## monoclinic RaMn2O3 (C2/m), Cr-on-Mn substitution, 1 in 12
r2SCAN results
a-axis length: 5.674 Å
lattice constant b: 10.88 Å
c: 3.692 Å
average nearest-neighbor distance at the 5-coordinate dopant site: 2.100 Å
relative change in volume per atom: -0.259 %

## orthorhombic Mo4C3Si (Pmm2), In-on-Si substitution, 1 in 4
r2SCAN results
a-axis length: 2.961 Å
lattice constant b: 6.071 Å
c: 5.243 Å
average nearest-neighbor distance at the 6-coordinate dopant site: 2.520 Å
relative change in volume per atom: 2.157 %

## orthorhombic CuInSnSe4 (Imma)
HSE06 results
a-axis length: 7.822 Å
lattice constant b: 7.852 Å
c: 11.05 Å
mass density: 6.000 g/cm³
mean nearest-neighbour distance: 2.534 Å
average bond length from Cu to its 4 closest atoms: 2.474 Å
measured: CuInSnSe4 (tetragonal): density = 5.7 g/cm³ (experimental)

## hexagonal K2ScInO4 (P-6m2), -1% biaxial strain in the (0001) plane
HSE06 results
a-axis length: 3.231 Å
c: 24.65 Å
mass density: 4.501 g/cm³
mean nearest-neighbour distance: 2.307 Å
distance from potassium to the closest atom in its first coordination shell: 2.693 Å
longest K–X distance (X = first-shell neighbor): 2.719 Å

## tetragonal CaNiAsN (P4/nmm)
r2SCAN results
a-axis length: 3.691 Å
c: 8.664 Å
mass density: 5.282 g/cm³
mean nearest-neighbour distance: 2.062 Å
minimum interatomic distance: 1.803 Å

## trigonal HfTaSnTe6 (P3m1), -3% uniaxial strain along [1-100]
r2SCAN+D3(BJ) results
a-axis length: 3.852 Å
c: 20.45 Å
mass density: 7.708 g/cm³
mean nearest-neighbour distance: 2.851 Å
distance from tellurium to the closest atom in its first coordination shell: 2.812 Å
longest Te–X distance (X = first-shell neighbor): 2.902 Å

## orthorhombic Sr2Bi2O7 (Imma), -2.4% uniaxial strain along [001]
HSE06 results
a-axis length: 7.801 Å
lattice constant b: 10.87 Å
c: 7.682 Å
mass density: 7.189 g/cm³
mean nearest-neighbour distance: 2.129 Å
distance from oxygen to the closest atom in its first coordination shell: 2.021 Å

## rhombohedral Ti3Ni4 (R-3), Ta-on-Ti substitution, 1 in 12
r2SCAN results
a-axis length: 11.19 Å
c: 5.002 Å
average nearest-neighbor distance at the 10-coordinate dopant site: 2.627 Å
relative change in volume per atom: 0.622 %

## triclinic C4N5S3 (P-1), at 1.5 GPa
r2SCAN+D3(BJ) results
a-axis length: 4.041 Å
lattice constant b: 8.225 Å
c: 9.684 Å
mass density: 2.357 g/cm³
mean nearest-neighbour distance: 1.426 Å
distance from sulfur to the closest atom in its first coordination shell: 1.617 Å
measured: C4N5S3 (P-1): a = 4.446, b = 8.407, c = 9.671 Å (single crystal, 293 K, single-crystal X-ray diffraction, on the paper's own axes)

## rhombohedral Ti2WCo9 (R3m)
r2SCAN results
a-axis length: 5.028 Å
c: 18.34 Å

## tetragonal CrN (I4/mmm), vanadium-on-Cr substitution, 1 in 16
r2SCAN results
a-axis length: 2.939 Å
c: 4.143 Å
average nearest-neighbor distance at the 6-coordinate dopant site: 2.087 Å
relative change in volume per atom: -0.066 %

## rhombohedral Ge3Sb2SeTe5 (R3m)
r2SCAN+rVV10 results
a-axis length: 4.154 Å
c: 63.44 Å
mass density: 6.193 g/cm³
mean nearest-neighbour distance: 2.869 Å

## monoclinic RbBiGeS4 (P21/c)
RPBE results
remark: it relaxed far from the starting structure
a-axis length: 6.953 Å
lattice constant b: 7.567 Å
c: 18.785 Å
lattice parameter β: 106.41 °

## rhombohedral Sb2Se2Te (R-3m), -1% uniaxial strain along [11-20]
r2SCAN+D3(BJ) results
a-axis length: 4.111 Å
c: 29.60 Å
mass density: 6.124 g/cm³
mean nearest-neighbour distance: 2.866 Å
distance from antimony to the closest atom in its first coordination shell: 2.799 Å
longest Sb–X distance (X = first-shell neighbor): 3.140 Å
measured: unstrained Sb2Se2Te (tetradymite type, R-3m): a = 4.115 Å

## Mo2ReS4Se2 (Cm), at 4 GPa
r2SCAN+D3(BJ) results
a-axis length: 12.10 Å
lattice constant b: 3.174 Å
c: 9.441 Å
mass density: 7.026 g/cm³
mean nearest-neighbour distance: 2.404 Å
distance from molybdenum to the closest atom in its first coordination shell: 2.369 Å

## monoclinic Ge4Si (C2/m)
r2SCAN results
a-axis length: 20.65 Å
lattice constant b: 3.977 Å
c: 5.619 Å
mass density: 4.766 g/cm³
mean nearest-neighbour distance: 2.413 Å
angle β between the conventional lattice vectors a and c: 105.8 °